## GaGeMg₂ (P2₁/m)
r2SCAN results
energy above the convex hull: 80 meV per atom
cohesive energy of the solid: 2.72 eV per atom
Fermi-level density of states: 0.19 per eV per atom
unrenormalized Sommerfeld coefficient γ0: 1.76 mJ/(mol K²)
crystal density: 4.02 g/cm³

## CoAlOsO6 (P-31c)
r²SCAN+U results
energy above the convex hull: 97 meV per atom
Fermi-level density of states: 0.06 per eV per atom
unrenormalized Sommerfeld coefficient γ0: 1.17 mJ/(mol K²)
crystal density: 6.80 g/cm³
E_form (SOC): -1.745 eV per atom

## Pd₅Sc₄Zr (P4/mmm)
r2SCAN results
energy above the convex hull: 23 meV per atom
cohesive energy of the solid: 5.07 eV per atom
Fermi-level density of states: 0.66 per eV per atom
unrenormalized Sommerfeld coefficient γ0: 15.5 mJ/(mol K²)
crystal density: 7.41 g/cm³

## Ba₂CaLaS₄ (P2/m)
r²SCAN+rVV10 results
energy above the convex hull: 43 meV per atom
cohesive energy of the solid: 5.32 eV per atom
Fermi-level density of states: 0.25 per eV per atom
unrenormalized Sommerfeld coefficient γ0: 4.72 mJ/(mol K²)
crystal density: 4.34 g/cm³

## ScZrAu2Ga2 (P-6m2)
r2SCAN results
energy above the convex hull: 22 meV per atom
cohesive energy of the solid: 4.44 eV per atom
Fermi-level density of states: 0.63 per eV per atom
unrenormalized Sommerfeld coefficient γ0: 8.94 mJ/(mol K²)
crystal density: 10.09 g/cm³
E_form (SOC): -0.765 eV per atom

## KO₆Os₂ (P1̄)
r2SCAN results
energy above the convex hull: 0.0 meV per atom
cohesive energy of the solid: 5.13 eV per atom
Fermi-level density of states: 0.28 per eV per atom
unrenormalized Sommerfeld coefficient γ0: 5.85 mJ/(mol K²)
crystal density: 7.70 g/cm³
E_form (SOC): -1.343 eV per atom
experiment: KO6Os2 (Fd-3m): Sommerfeld coefficient 70.02 mJ/(mol K²) (by heat-relaxation calorimetry, on a single crystal)

## SrNiGe (P213)
r2SCAN results
energy above the convex hull: 0.0 meV per atom
cohesive energy of the solid: 4.00 eV per atom
Fermi-level density of states: 0.22 per eV per atom
unrenormalized Sommerfeld coefficient γ0: 1.53 mJ/(mol K²)
crystal density: 5.58 g/cm³

## Ca₂Cu₄GaSn₃ (P4̄m2)
r2SCAN results
energy above the convex hull: 39 meV per atom
cohesive energy of the solid: 3.56 eV per atom
Fermi-level density of states: 0.37 per eV per atom
unrenormalized Sommerfeld coefficient γ0: 8.7 mJ/(mol K²)
crystal density: 6.31 g/cm³
E_form (SOC): -0.321 eV per atom

## AgMg₆Pd₂ (P3̄m1)
r2SCAN results
energy above the convex hull: 41 meV per atom
cohesive energy of the solid: 2.74 eV per atom
Fermi-level density of states: 0.34 per eV per atom
unrenormalized Sommerfeld coefficient γ0: 7.20 mJ/(mol K²)
crystal density: 4.79 g/cm³

## Al₇Au₃Tm (R3̄c)
r2SCAN results
remark: 4f levels left out
energy above the convex hull: 0.0 meV per atom
Fermi-level density of states: 0.18 per eV per atom
unrenormalized Sommerfeld coefficient γ0: 4.6 mJ/(mol K²)
crystal density: 8.10 g/cm³
E_form (SOC): -0.551 eV per atom

## AuGe₄Ir₃Sr₂ (P4̄m2)
r2SCAN results
energy above the convex hull: 110 meV per atom
cohesive energy of the solid: 4.95 eV per atom
Fermi-level density of states: 0.59 per eV per atom
unrenormalized Sommerfeld coefficient γ0: 13.8 mJ/(mol K²)
crystal density: 10.6 g/cm³
E_form (SOC): -0.555 eV per atom

## IrLa₃Pt (C2/m)
r2SCAN results
energy above the convex hull: 28 meV per atom
cohesive energy of the solid: 5.81 eV per atom
Fermi-level density of states: 0.67 per eV per atom
unrenormalized Sommerfeld coefficient γ0: 7.85 mJ/(mol K²)
crystal density: 8.59 g/cm³
E_form (SOC): -0.857 eV per atom

## Al₄Mn₅Ta (P4/mmm)
r2SCAN results
energy above the convex hull: 44 meV per atom
cohesive energy of the solid: 4.09 eV per atom
Fermi-level density of states: 0.39 per eV per atom
unrenormalized Sommerfeld coefficient γ0: 9.2 mJ/(mol K²)
crystal density: 6.47 g/cm³
E_form (SOC): -0.247 eV per atom

## InNi₈Sc₃ (R3m)
r2SCAN results
energy above the convex hull: 0.0 meV per atom
cohesive energy of the solid: 4.75 eV per atom
Fermi-level density of states: 0.81 per eV per atom
unrenormalized Sommerfeld coefficient γ0: 22.8 mJ/(mol K²)
crystal density: 7.45 g/cm³

## Al₃PtY (P2₁/m)
r2SCAN results
energy above the convex hull: 77 meV per atom
cohesive energy of the solid: 4.98 eV per atom
Fermi-level density of states: 0.36 per eV per atom
unrenormalized Sommerfeld coefficient γ0: 4.20 mJ/(mol K²)
crystal density: 6.46 g/cm³
E_form (SOC): -0.864 eV per atom

## VMnAs2 (Pnnm)
r2SCAN results
energy above the convex hull: 9 meV per atom
cohesive energy of the solid: 3.95 eV per atom
Fermi-level density of states: 0.44 per eV per atom
unrenormalized Sommerfeld coefficient γ0: 4.12 mJ/(mol K²)
crystal density: 6.25 g/cm³

## Co₂GaLu₆ (Immm)
r2SCAN results
energy above the convex hull: 14 meV per atom
cohesive energy of the solid: 4.51 eV per atom
Fermi-level density of states: 0.73 per eV per atom
unrenormalized Sommerfeld coefficient γ0: 15.48 mJ/(mol K²)
crystal density: 10.35 g/cm³

## Sr2InGeTe5 (Cmc21)
r²SCAN+rVV10 results
energy above the convex hull: 77 meV per atom
cohesive energy of the solid: 3.55 eV per atom
Fermi-level density of states: 0.31 per eV per atom
unrenormalized Sommerfeld coefficient γ0: 6.57 mJ/(mol K²)
crystal density: 5.62 g/cm³
E_form (SOC): -0.975 eV per atom

## V2Ni8Pt (C2/m)
r2SCAN results
energy above the convex hull: 43 meV per atom
cohesive energy of the solid: 4.93 eV per atom
Fermi-level density of states: 0.95 per eV per atom
unrenormalized Sommerfeld coefficient γ0: 24.6 mJ/(mol K²)
crystal density: 10.26 g/cm³
E_form (SOC): -0.177 eV per atom

## OPRuY (P4/nmm)
r2SCAN results
energy above the convex hull: 0.0 meV per atom
cohesive energy of the solid: 6.40 eV per atom
Fermi-level density of states: 0.31 per eV per atom
unrenormalized Sommerfeld coefficient γ0: 2.88 mJ/(mol K²)
crystal density: 6.31 g/cm³

## Br₆CeCuRb (P1̄)
r²SCAN+rVV10 results
energy above the convex hull: 83 meV per atom
cohesive energy of the solid: 3.52 eV per atom
Fermi-level density of states: 1.06 per eV per atom
unrenormalized Sommerfeld coefficient γ0: 22.41 mJ/(mol K²)
crystal density: 3.97 g/cm³

## EuNiAl9 (P63/mmc)
r2SCAN results
energy above the convex hull: 6 meV per atom
cohesive energy of the solid: 3.85 eV per atom
Fermi-level density of states: 0.33 per eV per atom
unrenormalized Sommerfeld coefficient γ0: 8.5 mJ/(mol K²)
crystal density: 3.88 g/cm³

## Al₃Hf₄ (P6/mmm)
r2SCAN results
energy above the convex hull: 0.0 meV per atom
cohesive energy of the solid: 5.62 eV per atom
Fermi-level density of states: 0.33 per eV per atom
unrenormalized Sommerfeld coefficient γ0: 5.46 mJ/(mol K²)
crystal density: 9.89 g/cm³
E_form (SOC): -0.446 eV per atom
experiment: density 9.844 g/cm³ (X-ray)

## Ag₄Ba₃Ca (P4/mmm)
r2SCAN results
energy above the convex hull: 40 meV per atom
cohesive energy of the solid: 2.70 eV per atom
Fermi-level density of states: 0.79 per eV per atom
unrenormalized Sommerfeld coefficient γ0: 14.96 mJ/(mol K²)
crystal density: 5.80 g/cm³